Computed values

monoclinic zinc manganese palladium oxide Zn₂MnPd₂O₈ (C2/m) by r2SCAN + SOC -> μ_orb of Mn (spins ∥ [−0.11 1 0.04]) -0.013 μB
cubic osmium beryllium silicide OsBe₄Si (F-43m) by r²SCAN -> R at λ = 450 nm 45 %, R at λ = 550 nm 42 %, R at λ = 633 nm 47 %, R at λ = 650 nm 47 %
hexagonal Ti-Fe-Ga compound Ti₆FeGa₂ (P-62m) by r²SCAN -> absorptive part ε_2 of the interband dielectric function averaged from 800 to 2500 nm 33
monoclinic lanthanum platinum arsenide La₃Pt₄As₂ (C2/m) by r²SCAN -> modulus of rigidity 36.7 GPa, E-modulus 99.5 GPa, ν 0.35, density 10.9 g/cm^3, bulk modulus B 109 GPa, universal anisotropy index A^U 0.53
tetragonal tin zinc selenide SnZn₄Se₅ (I4/mmm), at a pressure of 5 GPa by r²SCAN -> average volume per atom 19.3 Å^3/atom
rhombohedral barium nickel oxide Ba₃NiO₄ (R-3) by r2SCAN+U -> modulus of rigidity 34.4 GPa, E-modulus 90 GPa
tetragonal hafnium nickel antimonide Hf₃Ni₄Sb₄ (I-42m), (100) face, top layer 2 Ni, then Hf₃Sb₄, from the bulk band edges by HSE -> surface electron affinity (EA) 3.46 eV
FePt4PdAs (P4/mmm) by GGA-PBEsol -> average volume per atom 15.3 Å^3/atom
rhombohedral potassium strontium cadmium germanide K₂Sr₆Cd₇Ge₃₉ (R3) by r2SCAN+rVV10 -> bulk modulus B 55 GPa
orthorhombic scandium gallium silicide Sc₂GaSi (Amm2) by r²SCAN -> C44 56.8 GPa, C55 51.9 GPa, C66 99.9 GPa
livingstonite HgSb₄S₈ by r2SCAN+rVV10 -> E_above_hull 0.0 meV per atom, atomization energy per atom 3.10 eV atom⁻¹, density 5.00 g/cm^3, ΔE_f with SOC -0.287 eV atom⁻¹ [experiment: density = 5 g/cm³ (livingstonite)]
face-centered cubic Au(111)/monoclinic As₂Te₃(100) interface by r2SCAN+rVV10 with HSE06 band edges (remark: this method failed a lab check: a barrier's change between two metals on one substrate) -> n-type SBH 0.0737 eV, p-type SBH 0.591 eV
hexagonal Sr₃BPO₃ (P6₃/mmc) by r²SCAN -> length of lattice vector a 5.262 Å, c lattice constant 12.74 Å, density 3.833 g/cm^3, average nearest-neighbor distance 2.047 Å, average bond length from Sr to its 3 closest atoms 2.560 Å [experiment: a = 5.259, c = 12.706 Å (diffraction)]
β-NbON, point defect N_O by r2SCAN with HSE06 band edges (remark: further charges may be stable) -> number of unpaired spins in charge state 0 1, number of unpaired spins in charge state -1 0.00
ZrPt3S4Se4 (P3m1) by r2SCAN+D3(BJ) -> density 7.287 g/cm^3, average nearest-neighbor distance 2.453 Å, length of lattice vector a 7.217 Å, c lattice constant 5.661 Å, average bond length from Pt to its 6 closest atoms 2.463 Å, average bond length from Zr to its 6 closest atoms 2.633 Å
orthorhombic Ag₃PSe₄ (Pmn2₁) by r²SCAN -> hole effective mass (harmonic mean over directions) 0.961 mₑ
ilmenite-type CaSnO₃, temperature: 500 by r²SCAN -> largest eigenvalue of κ_lat (r2SCAN, phonon BTE, T = 500 K) 7.52 W/m·K, r2SCAN-BTE orientationally averaged lattice thermal conductivity at 500 K in the isotopically pure limit 6.81 W/m·K, 4-phonon to total scattering rate ratio for heat-carrying modes (phonon BTE, r2SCAN, 500 K) 5.9 %, phonon MFP at 50% of cumulative κ_L at 500 K from the Boltzmann transport equation with r2SCAN 35.6 nm, κ_ph,a (500 K, r2SCAN BTE) 7.52 W/m·K, κ_ph(500 K) parallel to b from the Peierls–Boltzmann equation at the r²SCAN level 7.52 W/m·K
orthorhombic vanadium ruthenium silicide VRu₃Si₂ (Cmcm), double counting: fixed, bands: r2scan, kelvin: 300 by r2SCAN+DMFT at 300 K with a fixed double counting -> DMFT magnetic-ion character of the band-edge states (lesser of the two edge values, 0 if there is no gap or a broad band defines it) 0.00 %
hexagonal La-Cu-Ga compound LaCu₆Ga₄ (P-6m2) by r²SCAN -> L* 83, a* (CIELAB colour) 1, CIE 1976 b* coordinate 11, colour coordinate C* (CIELAB) 11
tetragonal Ag₂TeI₄ (I4/m), (100) face, 8.0 Å thin film by HLE17 -> surface electron affinity (EA) 6.05 eV
monoclinic chromium niobium iodide CrNbI₆ (Cm) by r2SCAN+U+rVV10 -> E_above_hull 58 meV per atom, density 5.17 g/cm^3, ΔE_f with SOC -0.527 eV atom⁻¹
orthorhombic strontium magnesium silicide SrMgSi (Pnma), (101) face, top layer SrSi, then Sr, from the bulk band edges by r²SCAN -> surface electron affinity (EA) 2.22 eV
tetragonal Pd-Cu-Zn compound Pd₉CuZn₂ (P4/mmm), point defect Ga_Zn, 1/8 substitution by r2SCAN-L -> electronic density of states near the Fermi level (within about 0.4 eV) 0.839 states/eV per atom
cubic Ba₂TbSbO₆ (Fm-3m) by r²SCAN (remark: has imaginary modes) -> high-frequency dielectric constant 3.98, ε_ion 18.7, refractive index 1.99, double refraction 0.000, below-gap reflectance 0.110, α_e 18.0 Å³ per formula unit
trigonal barium cadmium titanium oxide Ba₃CdTi₂O₈ (P-3m1) by r²SCAN -> average volume per atom 16.4 Å^3/atom
monoclinic BaSc₂Si₃O₁₀ (P2₁/m), point defect K_Ba by r2SCAN with HSE06 band edges (remark: further charges may be stable) -> emission FWHM at 300 K for electron capture in charge state 0 0.79 eV
CuMgVO4 (Cmcm), Al on Mg's site by HSE (remark: further charges may be stable) -> E(0/+1) - E_VBM 1.60 eV, E_CBM - E(0/+1) 1.04 eV
tetragonal lithium cadmium gallium selenide LiCd₂GaSe₄ (I-4) by GGA-PBEsol (remark: without LO-TO splitting) -> highest Γ-point phonon frequency 360 cm⁻¹
rhombohedral lithium calcium aluminum germanide Li₂CaAl₂Ge₂ (R-3m) by r²SCAN -> optical absorption per unit volume of a small spherical particle in water between 400 and 700 nm 7.1 μm²/μm³, optical absorption per unit volume of a small spherical particle in water between 700 and 1350 nm 2.3 μm²/μm³
cubic Zn-Pd-Cu compound ZnPd₂Cu (Fm-3m) by HSE03 -> softest optical mode frequency at q = 0 (negative if unstable) 153.4 cm⁻¹
monoclinic ZnGaGeN₃ (P2₁), temperature: 300 by Boltzmann equation in r2SCAN -> mean phonon thermal conductivity at 300 K calculated with the r2SCAN functional 79.0 W/m·K, minimum over directions of the lattice thermal conductivity κ_l at 300 K from r2SCAN Boltzmann transport 72.76 W/m·K, r2SCAN Boltzmann-transport lattice thermal conductivity anisotropy (highest/lowest direction) at 300 K 1.17, r2SCAN Boltzmann-equation mean phonon linewidth relative to frequency at 300 K 0.45 %, Wigner coherence term as a fraction of the total lattice thermal conductivity at 300 K (r2SCAN, Boltzmann transport) 0.41 %
trigonal thallium platinum selenide TlPt₂Se₃ (P-3m1) by r²SCAN -> largest eigenvalue of κ_lat (r2SCAN, phonon BTE, T = 300 K) 3.94 W/m·K